- chalcopyrite As2CdGe: SevenNet-l3i5 (machine-learned potential) (remark: without LO-TO splitting) highest optical phonon frequency at Γ 230 cm⁻¹ [expt.: highest zone-centre phonon 274 cm⁻¹ (at room temperature, by Raman scattering, on a slice of an ingot)]
- Ba3O2P2S6 (space group P-3m1, no. 164): MACE-MPA-0+D3(BJ) (machine-learned potential) (remark: without LO-TO splitting) highest optical phonon frequency at Γ 1024 cm⁻¹
- silver antimonide (Ag2Sb) (space group Fm-3m, no. 225): MACE-MPA-0 (machine-learned potential) (remark: without LO-TO splitting) highest optical phonon frequency at Γ 118 cm⁻¹
- zirconium titanium selenide (ZrTi2Se6) (space group R-3, no. 148), biaxially strained by +1.5% in the (0001) plane: rVV10 (remark: without LO-TO splitting) highest optical phonon frequency at Γ 253 cm⁻¹
- cesium sodium copper oxide (CsNa2CuO2) (space group I4/mmm, no. 139): GAM (remark: without LO-TO splitting) highest optical phonon frequency at Γ 543 cm⁻¹
- scandium thallium tin bromide (ScTlSnBr6) (space group P312, no. 149), +0.75% uniaxial strain parallel to [1-100]: PBEsol (remark: without LO-TO splitting) highest optical phonon frequency at Γ 228 cm⁻¹
- TiCrNiAl (space group F-43m): MACE-MPA-0 (machine-learned potential) (remark: without LO-TO splitting) highest optical phonon frequency at Γ 301 cm⁻¹
- intermetallic Mg5Sn2 (space group Ibam, no. 72): PET-OMat-S (machine-learned potential) (remark: without LO-TO splitting) highest optical phonon frequency at Γ 258 cm⁻¹
- yttrium iridium selenide (Y4IrSe3) (space group Cmmm, no. 65): SevenNet-0 (machine-learned potential) (remark: without LO-TO splitting) highest optical phonon frequency at Γ 186 cm⁻¹
- barium calcium nickel fluoride (Ba2CaNi3F12) (space group R-3m, no. 166): r²SCAN+U (remark: has imaginary modes; without LO-TO splitting) highest optical phonon frequency at Γ 541 cm⁻¹
- HfTa2Nb2C5 (space group C2/m): PBEsol (remark: without LO-TO splitting) highest optical phonon frequency at Γ 650 cm⁻¹
- potassium aluminum thallium telluride (K2AlTlTe4) (space group I-42m, no. 121): BEEF-vdW (remark: without LO-TO splitting) highest optical phonon frequency at Γ 277 cm⁻¹
- WO2(SeO3) (space group Cc): r2SCAN (remark: without LO-TO splitting) highest optical phonon frequency at Γ 1029 cm⁻¹
- Hf2(CN2)F6 (space group I222): r²SCANh (remark: without LO-TO splitting) highest optical phonon frequency at Γ 2117 cm⁻¹
- Cd4Hg2S3Se2Te (space group Cm, no. 8), biaxially strained by -2.4% in the (001) plane: PBEsol (remark: without LO-TO splitting) highest optical phonon frequency at Γ 293 cm⁻¹
- sodium lithium tantalum sulfide (Na2LiTaS4) (space group P-42m, no. 111), -2% uniaxial strain parallel to [100]: HSE06 (remark: without LO-TO splitting) highest optical phonon frequency at Γ 444 cm⁻¹
- copper gallium bismuth oxide (Cu2GaBiO6) (space group R3, no. 146): PBEsol (remark: without LO-TO splitting) highest optical phonon frequency at Γ 514 cm⁻¹
- PSe2 (space group C2/m, no. 12): r²SCAN+rVV10 (remark: has imaginary modes; without LO-TO splitting) highest optical phonon frequency at Γ 404 cm⁻¹
- intermetallic RhZn2Al6 (space group P-62m, no. 189): HISS (remark: without LO-TO splitting) highest optical phonon frequency at Γ 325 cm⁻¹
- BiCaS4Si (space group P4/nnc, no. 126): r2SCAN (remark: without LO-TO splitting) highest optical phonon frequency at Γ 526 cm⁻¹
- CsF2HO6S2 (space group C2/c, no. 15): r2SCAN (remark: has imaginary modes; without LO-TO splitting) highest optical phonon frequency at Γ 1501 cm⁻¹
- CdZn3Se2Te2 (space group Cm), +2.4% biaxial strain in the (001) plane: PBEsol (remark: without LO-TO splitting) highest optical phonon frequency at Γ 201 cm⁻¹
- Ag2CdSe4Si (space group I-42m, no. 121): PET-OMAD-S (machine-learned potential) (remark: without LO-TO splitting) highest optical phonon frequency at Γ 397 cm⁻¹
- yttrium rhodium aluminum germanide (Y3RhAl3Ge2) (space group P-62m, no. 189): PET-OMat-S (machine-learned potential) (remark: without LO-TO splitting) highest optical phonon frequency at Γ 323 cm⁻¹